First-principles data

Cl3PS4Sn3 (R3)
functional: HSE06 hybrid DFT
computed band gap: 3.11 eV

BNi6Sn2 (Fm-3m)
functional: HSE12
computed band gap: 0.00 eV

Cu3KS2 (C2/m)
functional: B3LYP
remark: it relaxed far from the starting structure
computed band gap: 1.82 eV
measured: band gap = 1.46 eV (powder, UV-vis absorption)

F6Tl2Zr (P4_2/mnm)
functional: r2SCAN meta-GGA
computed band gap: 5.16 eV

O4SiSr2 (P2_1/m)
functional: HSE06 hybrid DFT
computed band gap: 6.21 eV

InCmS3 (Pmc2_1)
functional: r2SCAN meta-GGA
computed band gap: 1.83 eV

Ca2GeN4Si (I-4)
functional: HSE06 hybrid DFT
computed band gap: 5.01 eV

Ga2SSe (R3m), 2D slab, 2 layers
functional: DFT-LDA
computed band gap: 1.68 eV

CaDy2Ta2WN6 (C2221)
functional: HSE06 hybrid DFT
remark: 4f levels left out
computed band gap: 0.58 eV

Hf3S4Te2 (C2/m), -2% biaxial strain in the (100) plane
functional: HSE06+D3(BJ)
computed band gap: 0.00 eV

ZnTi4N2S (P-6m2)
functional: r2SCAN meta-GGA
computed band gap: 0.00 eV

ZnPtF6 (P-31c)
functional: HSE06 hybrid DFT
computed band gap: 4.34 eV

rhombohedral Al4C3 (R-3m), +1% biaxial strain in the (10-10) plane
functional: HSE06 hybrid DFT
computed band gap: 2.05 eV
measured: unstrained Al4C3 (R-3m): band gap = 2.3 eV (single crystal, optical absorption)

CaLi2Nb2O7 (I4/mmm)
functional: GW (G0W0 from r²SCAN)
computed band gap: 2.99 eV

Tl2PaPu2S6 (C2/m)
functional: HSE06 hybrid DFT
computed band gap: 2.06 eV

Dy3Li4S8Y (R-3m)
functional: HSE06 hybrid DFT
remark: 4f levels left out
computed band gap: 2.85 eV

SrC2 (C2/m)
functional: HSE06 hybrid DFT
computed band gap: 3.73 eV

C6Cl4O2 (P2_1/c), +1.5% biaxial strain in the (001) plane
functional: DFT-LDA
computed band gap: 1.44 eV

Ba4GeO4Se4Si (Pm)
functional: DFT (PBEsol)
computed band gap: 1.88 eV

BiCd2O6Sc (R3)
functional: HSE06 hybrid DFT
computed band gap: 2.75 eV

Li4N6Sn2Sr3 (C2/m)
functional: HSE06 hybrid DFT
computed band gap: 2.51 eV

MnRuSb6 (C2/m)
functional: r²SCAN+rVV10
computed band gap: 0.00 eV

VW (Fd-3m), +0.75% biaxial strain in the (111) plane
functional: HSE06 hybrid DFT
computed band gap: 0.00 eV

AsBaLi (P-6m2)
functional: HSE06 hybrid DFT
computed band gap: 1.22 eV

B3BrH12Na4 (I-42m)
functional: r²SCAN+rVV10
computed band gap: 6.55 eV

AgZn2AlTe4 (I-42m)
functional: HSE06 hybrid DFT
computed band gap: 2.07 eV

Rh2Si2Yb (I4/mmm)
functional: HSE06 hybrid DFT
computed band gap: 0.00 eV
measured: band gap = 0 eV (a metal, no gap)

Cl6In2LaLi (C2/m)
functional: HSE06 hybrid DFT
computed band gap: 3.77 eV

Br5KU (C2/c)
functional: HSE06 hybrid DFT
computed band gap: 3.21 eV

Sr2CdSb2 (Cmc21)
functional: DFT (PBEsol)
computed band gap: 0.59 eV

K2Na2HgP2 (R-3m)
functional: HSE06 hybrid DFT
computed band gap: 1.68 eV

Lu2GeMoO8 (I-4), on the lattice of La2GeMoO8
functional: HSE03+SOC
computed band gap: 3.39 eV